compound & space group & system & functional & result & measured \\
\hline
ordered AgCNTe$_{0.75}$S$_{0.25}$ & Pm & biaxial ε$_{∥}$ = +3%, (001) plane & DFT (PBEsol) & cell parameter a 7.645 angstrom; cell length b 4.616 angstrom; lattice constant c 11.61 angstrom; density 3.857 g/cc; average nearest-neighbor distance 1.614 angstrom; shortest Ag nearest-neighbour distance 2.158 angstrom & - \\
Ag$_{2}$SiS$_{3}$ & P2$_{1}$/c & +1% uniaxial strain parallel to [010] & r2SCAN meta-GGA & cell parameter a 6.603 angstrom; cell length b 6.715 angstrom; lattice constant c 13.19 angstrom; density 4.381 g/cc; average nearest-neighbor distance 2.261 angstrom; shortest Si nearest-neighbour distance 2.092 angstrom & unstrained Ag2SiS3 (monoclinic, P21/c): density 4.3988 g/cm³ (calculated from X-ray cell) \\
barium palladium germanide (BaPdGe$_{3}$) & Fmm2 & - & DFT (PBEsol) & cell parameter a 6.411 angstrom; cell length b 6.420 angstrom; lattice constant c 10.27 angstrom; density 7.255 g/cc; average nearest-neighbor distance 2.694 angstrom; mean interatomic distance between barium and its 17 nearest neighbouring atoms 3.453 angstrom & - \\
CdLiPTe$_{4}$ & I$\bar{4}$ & - & HSE06 hybrid DFT & cell parameter a 6.743 angstrom; lattice constant c 10.57 angstrom; density 4.565 g/cc; average nearest-neighbor distance 2.554 angstrom; shortest Cd nearest-neighbour distance 2.840 angstrom; distance from cadmium to the furthest atom in its first coordination sphere 2.840 angstrom & - \\
intermetallic WIr$_{5}$ & Cmmm & - & r2SCAN meta-GGA & cell parameter a 3.867 angstrom; cell length b 11.53 angstrom; lattice constant c 3.884 angstrom; density 21.96 g/cc; average nearest-neighbor distance 2.688 angstrom & - \\
Pt4Pd3Al & I4/mmm & - & r2SCAN meta-GGA & cell parameter a 3.905 angstrom; lattice constant c 15.58 angstrom & - \\
Cu$_{3}$Ba$_{2}$O$_{4}$Cl$_{2}$ & I4/mmm & - & r²SCAN+rVV10 & cell parameter a 5.490 angstrom; lattice constant c 13.805 angstrom & a = 5.514, c = 13.824 Å (polycrystal, 298 K, XRD Rietveld refinement) \\
Cd2HgS2Te & I-4m2 & Au substituting for Cd, 1 in 10 & r2SCAN meta-GGA & cell parameter a 4.297 angstrom; lattice constant c 18.44 angstrom; average distance from the dopant site to its 4 nearest neighbors 2.609 angstrom; relative variation of the volume per atom -0.897 % & - \\
SnH$_{2}$F$_{2}$ & C2/c & at p = 4 GPa & r²SCAN+D3(BJ) & cell parameter a 7.831 angstrom; cell length b 3.941 angstrom; lattice constant c 6.822 angstrom; density 5.231 g/cc; average nearest-neighbor distance 1.913 angstrom; shortest F nearest-neighbour distance 2.298 angstrom & - \\
Ag$_{2}$KPS$_{4}$ & I$\bar{4}$2m & - & r²SCAN0 & cell parameter a 6.638 angstrom; lattice constant c 8.245 angstrom & a = 6.647, c = 8.169 Å (diffraction) \\
MoTiCN & R3m & - & r2SCAN meta-GGA & cell parameter a 3.035 angstrom; lattice constant c 15.10 angstrom; density 7.026 g/cc; average nearest-neighbor distance 2.124 angstrom; shortest C nearest-neighbour distance 2.110 angstrom; distance from carbon to the furthest atom in its first coordination sphere 2.125 angstrom & - \\
Hf3Se4Te2 & C2/m & - & rVV10 & cell parameter a 14.73 angstrom; cell length b 3.871 angstrom; lattice constant c 9.190 angstrom; density 7.302 g/cc; average nearest-neighbor distance 2.750 angstrom; β (conventional cell) 106.2 degrees & - \\